{"formula": "MoSeTe", "sg": "Cm", "case": "biaxially strained by -1.5% in the (100) plane, cell otherwise fixed", "xc": "HSE06@PBE", "calculated minimum vertical band gap [eV]": 1.260}
{"formula": "ZrS2", "sg": "R-3m", "xc": "HSE06+D3(BJ)", "calculated minimum vertical band gap [eV]": 2.476}
{"formula": "ordered GaSi0.5Ge0.5O3", "sg": "P31m", "case": "at 6 GPa", "xc": "HSE06", "calculated minimum vertical band gap [eV]": 5.166, "directionally averaged hole effective mass (harmonic mean) [mₑ]": 0.919}
{"formula": "ordered Cs0.75Rb0.25I", "sg": "Im-3m", "xc": "HSE06@PBE", "calculated minimum vertical band gap [eV]": 4.517}
{"formula": "BeCdSeTe", "sg": "Pmm2", "case": "+1.5% uniaxial deformation along [001]", "xc": "r2SCAN", "calculated minimum vertical band gap [eV]": 1.394}
{"formula": "Sr2PtO4", "sg": "Cmmm", "xc": "PBE0-1/3", "calculated minimum vertical band gap [eV]": 4.527}
{"formula": "AgAlS2", "sg": "P-4m2", "xc": "ωB97X", "calculated minimum vertical band gap [eV]": 7.562, "measured": "AgAlS2 (I-42d): band gap 3.13 eV (single crystal, room-temperature gap)"}
{"formula": "CaBeP2Te3Se3", "sg": "P1", "xc": "M06-SX", "calculated minimum vertical band gap [eV]": 2.037}
{"formula": "AuAlSnSe4", "sg": "I-4", "xc": "HSE06", "calculated minimum vertical band gap [eV]": 1.634, "median ħω of optical transitions [eV]": 5.499}
{"formula": "TiSi3C4", "sg": "R3m", "xc": "r²SCANh", "calculated minimum vertical band gap [eV]": 2.375}
{"formula": "Cs2CdS2", "sg": "Ibam", "xc": "r2SCAN", "calculated minimum vertical band gap [eV]": 2.863}
{"formula": "ordered Sc0.5Ga0.5N", "sg": "Cm", "case": "under uniaxial strain of +2% in the [010] direction, other dimensions fixed", "xc": "rVV10", "calculated minimum vertical band gap [eV]": 1.685}
{"formula": "B1 CaTe", "case": "ε_biax = +1.5% in the (110) plane", "xc": "HSE06", "calculated minimum vertical band gap [eV]": 3.428}
{"formula": "C10H10Br4N2Pt", "sg": "C2/m", "case": "on the lattice of C10H10Cl4N2Pt", "xc": "evGW0@r²SCAN", "calculated minimum vertical band gap [eV]": 2.792}
{"formula": "Cd2ZnS2Se", "sg": "P3m1", "case": "at 6 GPa", "xc": "HSE06@PBE", "calculated minimum vertical band gap [eV]": 1.691}
{"formula": "PdP2", "sg": "C2/c", "case": "-0.8% uniaxial deformation along [001]", "xc": "LDA", "calculated minimum vertical band gap [eV]": 0.646}
{"formula": "Ra3BaO4", "sg": "Cmmm", "xc": "HSE06", "calculated minimum vertical band gap [eV]": 3.125}
{"formula": "ZnIn4P4S", "sg": "R3m", "xc": "HSE06", "calculated minimum vertical band gap [eV]": 1.374}
{"formula": "ZrPt2Se5Te", "sg": "Cm", "xc": "optB88-vdW", "calculated minimum vertical band gap [eV]": 0.603}
{"formula": "Li2O", "sg": "P4_2/mnm", "case": "(001) facet, 4.6 Å thick layer", "xc": "PBEsol", "calculated minimum vertical band gap [eV]": 2.774}
{"formula": "RbNa2TaSe4", "sg": "I-42m", "case": "at 4 GPa", "xc": "PBEsol", "calculated minimum vertical band gap [eV]": 1.899}
{"formula": "ordered In0.875Ga0.125Se0.5S0.5", "sg": "P3m1", "case": "at 2 GPa", "xc": "evGW0@PBEsol", "calculated minimum vertical band gap [eV]": 1.299}
{"formula": "Pb3S2Se", "sg": "Cmcm", "xc": "evGW0@r²SCAN", "calculated minimum vertical band gap [eV]": 1.706}
{"formula": "C51H33Cl3O4S4", "sg": "P1", "xc": "r²SCAN+D3(BJ)", "remark": "doubtful: the cell isn't fully relaxed", "calculated minimum vertical band gap [eV]": 2.797}
{"formula": "RbAgTe", "sg": "P-6m2", "xc": "r²SCANh", "calculated minimum vertical band gap [eV]": 1.402}
{"formula": "CsPb2Cl5", "sg": "Immm", "case": "(100) facet, 4.3 Å thick layer", "xc": "r2SCAN", "calculated minimum vertical band gap [eV]": 4.335}
{"formula": "Ga2Te5", "sg": "I4/m", "xc": "HSE06", "calculated minimum vertical band gap [eV]": 1.679, "directionally averaged hole effective mass (harmonic mean) [mₑ]": 0.456, "measured": "Ga2Te5 (I4/m): smallest direct gap 1.36 eV (film, optical absorption corrected for scattering)"}
{"formula": "Pb4HgSTe4", "sg": "R-3m", "xc": "HSE06", "calculated minimum vertical band gap [eV]": 0.966}
{"formula": "C2BiO3", "sg": "C2/m", "case": "ε_biax = -2.4% in the (100) plane", "xc": "evGW@r²SCAN", "calculated minimum vertical band gap [eV]": 4.910}
{"formula": "BaAsF", "sg": "C2/m", "case": "(010) facet, 6.7 Å thick layer", "xc": "PBEsol", "calculated minimum vertical band gap [eV]": 0.439}
{"formula": "SnSeS4", "sg": "P2/m", "xc": "optB88-vdW", "calculated minimum vertical band gap [eV]": 1.317}